Computed values

compound; symmetry; case; method; result; measured
Nb₂AlC MAX phase; #194; -; PET-OMat-S (machine-learned potential); volume 14.8 Å³ per atom; -
Li₃Pd₂Br₇; #2; -; HSE06 hybrid DFT; theoretical band gap Eg 1.69 eV; -
BaMgAsH; #186; -; GGA-PBE; "ρ_calc 4.19 g/cm3; energy relative to competing phases 39 meV per atom; cohesive energy Ec 2.91 eV/atom"; -
GdCo3B2; P6/mmm; -; DFT-LDA; "a-axis length 4.934 Å; c-axis length 2.930 Å"; a = 5.074, c = 3.039 Å (diffraction)
HfSi; #63; -; phonons alone in PBEsol, at 300 K; electron mean free path at 300 K 21.1 nm; -
KBrF6; F-43m; -; r2SCAN meta-GGA; r2SCAN-calculated ε_inf 1.94; -
LiRhGa₂; #225; -; LDA (VWN); theoretical band gap Eg 0.00 eV; band gap = 0 eV (a metal, no gap)
zinc-blende AlN; -; -; r2SCAN meta-GGA; theoretical band gap Eg 3.98 eV; band gap = 5.4 eV (zincblende, 0 K)
Th₂N₂S; #164; temperature: 300; Boltzmann equation in PET-MAD, on a structure that the potential relaxed and DFT didn't; "fractional contribution of the wave-like channel to κph at T = 300 K from the BTE using a machine-learning potential (MLP) 0.0 %; MLIP-BTE ratio of four-phonon to total scattering for heat-conducting modes at T = 300 K 6 %; phonon mean free path at 50% cumulative lattice thermal conductivity at 300 K (BTE, machine-learning potential) 65.5 nm"; -
TlSe-type KInS₂; -; -; r²SCAN+rVV10; magnetic moment 0.00 μB/atom; -
cubic antiperovskite Mg₃PN; -; -; r2SCAN meta-GGA; heat of formation -0.87 eV/atom; -
WRe; #221; -; GGA-PBEsol; "dimensionless electron–phonon coupling λel-ph 1.462; electron mean free path at 300 K 2.451 nm"; -